Calculated properties

At the r2SCAN+D4 level, a neutral S vacancy in BiOS (space group I4/mmm) shows a change in total supercell magnetisation on introducing a vacancy of 0.00 μB.
When BaBiO3 (breathing-distorted perovskite, C2/m) is measured, the highest zone-centre phonon is 565 cm⁻¹ (Raman scattering). At the r²SCAN level, rhombohedral BaBiO3 (space group R-3) (remark: has imaginary modes; without LO-TO splitting) shows a highest Γ-point phonon frequency of 520 cm^-1.
At the r2SCAN+rVV10 level, TlSbO₃ (space group P3̄1c) shows a Vzz at the Tl nucleus of -11.4 ×10²¹ V/m², an EFG asymmetry parameter η at the Tl site of 0.00, a Vzz at the O nucleus of -8.93 ×10²¹ V/m², an EFG asymmetry parameter η at the O site of 0.77, a magnitude of CQ(O) of 5.53 MHz and a highest O NQR frequency of 1.52 MHz.
According to r²SCAN, Ca₃Mg₂Au₂P₄ (space group P3̄m1) has a shear elastic modulus of 42.0 GPa, a Young's modulus of 105 GPa, a Poisson's ratio of 0.25, a mass per unit volume of 4.89 g cm⁻³, a hydrostatic bulk modulus of 68.1 GPa and an A^U of 0.22.
According to r2SCAN+rVV10, amorphous Sn42Si24Zr20In14 oxide (remark: a learned potential made the glass) has a constant-volume specific heat (harmonic approximation, 100 K) of 0.172 J g⁻¹ K⁻¹, a constant-volume specific heat (harmonic approximation, 150 K) of 0.262 J g⁻¹ K⁻¹, a constant-volume specific heat (harmonic approximation, 200 K) of 0.333 J g⁻¹ K⁻¹, a constant-volume specific heat (harmonic approximation, 250 K) of 0.388 J g⁻¹ K⁻¹, a constant-volume specific heat (harmonic approximation, 300 K) of 0.430 J g⁻¹ K⁻¹ and a constant-volume specific heat (harmonic approximation, 400 K) of 0.487 J g⁻¹ K⁻¹.
At the HSE06 + SOC level, electrons as charge carriers in Ca₄MgS₅ (space group Immm) shows a thermopower at 300 K for a doping level of 1e+18 cm⁻³ of -500 uV/K, a thermopower at 300 K for a doping level of 1e+19 cm⁻³ of -304 uV/K, a thermopower at 300 K for a doping level of 1e+20 cm⁻³ of -126 uV/K and a thermopower at 300 K for a doping level of 1e+21 cm⁻³ of -32 uV/K.
According to r²SCAN, the wolframite-type indium vanadate(111) surface has a specific surface energy of 0.8 J m⁻².
According to r²SCAN, Ca₃LaAl₈ (space group P3m1) has a L* value of 82, a colour parameter a* of 1, a CIELAB b* (+ yellow, − blue) of 0.00 and a chroma (C*ab) of 1.
According to r2SCAN + SOC, electrons as charge carriers in BiInS₃ (space group P2₁/m) (remark: The undoped crystal's own electrons and holes change the coefficient by 10 μV/K or more up to 10¹⁸ per cm³ at 900 K, and the second set's often at heavier doping and lower temperature too. Those values hang on the gap, and on giving electrons and holes the same relaxation time. r2SCAN usually makes a gap too narrow. HSE06 gives these bands a gap of 1.39 eV) has a thermopower at 300 K for a doping level of 1e+18 cm⁻³ of -406 uV/K, a thermopower at 300 K for a doping level of 1e+19 cm⁻³ of -217 uV/K, a thermopower at 300 K for a doping level of 1e+20 cm⁻³ of -81 uV/K and a thermopower at 300 K for a doping level of 1e+21 cm⁻³ of -18 uV/K.
According to HSE06 + SOC, electrons as charge carriers in IrSbS₄ (space group C2/m) has a thermopower at 300 K for a doping level of 1e+18 cm⁻³ of -474 uV/K, a thermopower at 300 K for a doping level of 1e+19 cm⁻³ of -291 uV/K, a thermopower at 300 K for a doping level of 1e+20 cm⁻³ of -178 uV/K and a thermopower at 300 K for a doping level of 1e+21 cm⁻³ of -95 uV/K.
According to HSE, ordered CaAs₀.₂₅P₂.₇₅ (space group P1) has a lowest zone-centre optic mode frequency (negative when imaginary) of 58.25 cm^-1.
At the LDA level, Na₂SiTeO₆ (space group R3) shows a conduction-band effective mass of 0.50 m0.
According to r2SCAN+rVV10, La₄GeBiS₂ (space group P2/m) (remark: metallic, and in good metals electrons carry most of the heat) has a K/μ of 1.76, a longitudinal acoustic velocity of 4.30 km s⁻¹, a transverse speed of sound of 2.45 km s⁻¹, an average sound velocity of 2.72 km s⁻¹, a Debye temperature of 262 K and a κ_min of 0.54 W/(m·K).
According to r²SCAN, BaSn2O3 (space group C2) has an average Ba Bader charge of 1.59 e, an average Sn Bader charge of 1.25 e and an average O Bader charge of -1.36 e.
According to r²SCAN, Y2Rh3AuGe4 (space group P-4m2) has a B0 of 141 GPa.
According to r²SCAN, Rb₂NaInF₆ (space group I4/m) (+1.2% biaxial strain in the (110) plane) (remark: doubtful) has a lowest zone-centre optic mode frequency (negative when imaginary) of 37.93 cm^-1, an average high-frequency dielectric constant of 2.078 and a long-wavelength index of refraction (isotropic average) of 1.441.